manganese fluoride (Mn2F5) (#12) | r2SCAN+U | volume per atom: 13.3 Å^3/atom
Ag | PBE | volume per atom: 17.8 Å^3/atom [observed: volume = 17.06 Å³/atom (diffraction)]
TiNb2GeC2 (#194) | r2SCAN | volume per atom: 12.9 Å^3/atom
Ba5Sb2Te5F6 (#8) | rev-vdW-DF2 | volume per atom: 27.9 Å^3/atom
AgSbP2Se6 (#146) | r2SCAN+rVV10 | volume per atom: 25.3 Å^3/atom
BaZrSi3O9 (#188) | r2SCAN | volume per atom: 14.3 Å^3/atom
Pt-Ag compound PtAg (#123) | PBE | volume per atom: 16.6 Å^3/atom
D022 TiAl3 (#139) | EAM (force field) (remark: doubtful: it relaxed to a cell whose proportions differ from the given one's by over 8%) | volume per atom: 17.1 Å^3/atom
alpha′-Ag3In | PET-OMAD-S (machine-learned potential) | volume per atom: 17.8 Å^3/atom [observed: volume = 17.79 Å³/atom (diffraction)]
α-Ti (#194), at 4.5 GPa | optB88-vdW | volume per atom: 16.4 Å^3/atom [observed: Ti (P63/mmc) at ambient pressure: volume = 17.66 Å³/atom (diffraction)]
naquite (FeSi), at 16 GPa | LDA | volume per atom: 9.9 Å^3/atom
Sc2SbCl2 (P-3m1) | r2SCAN+rVV10 | volume per atom: 24.2 Å^3/atom
antifluorite Rb2Se (Fm-3m) | r2SCAN | volume per atom: 43.5 Å^3/atom [observed: volume = 42.97 Å³/atom (diffraction)]
cesium yttrium scandium oxide (Cs2YScO4) (#36) | PBE | volume per atom: 24.7 Å^3/atom
TiNb2CN2 (#139) | r2SCAN | volume per atom: 10.6 Å^3/atom
GeSiO4 (#82) | MACE-MPA-0 (machine-learned potential) | volume per atom: 16.3 Å^3/atom
LiRaPo3 (#63) | r2SCAN+rVV10 | volume per atom: 35.8 Å^3/atom
CsCl-type CoAl, -1% uniaxial strain along [001] | EAM (force field) | volume per atom: 10.9 Å^3/atom
Sr2CuO2Br (#166) | r2SCANh | volume per atom: 22.2 Å^3/atom [observed: volume = 22.21 Å³/atom (diffraction)]
vacancy-ordered double perovskite Rb2SnBr6 (Fm-3m) | WC | volume per atom: 33.6 Å^3/atom
B2O3 (P32) | PBEsol | volume per atom: 7.4 Å^3/atom [observed: B2O3 (P3121): volume = 9.05 Å³/atom (diffraction)]
orthorhombic GeS | r2SCAN+D4 | volume per atom: 21.3 Å^3/atom [observed: volume = 20.54 Å³/atom (diffraction)]
sodium iron oxide (Na2Fe11O17) (#166) | r2SCAN+U | volume per atom: 11.9 Å^3/atom
silver chromium oxide (AgCr2O7) (#63) | r2SCAN+U | volume per atom: 17.3 Å^3/atom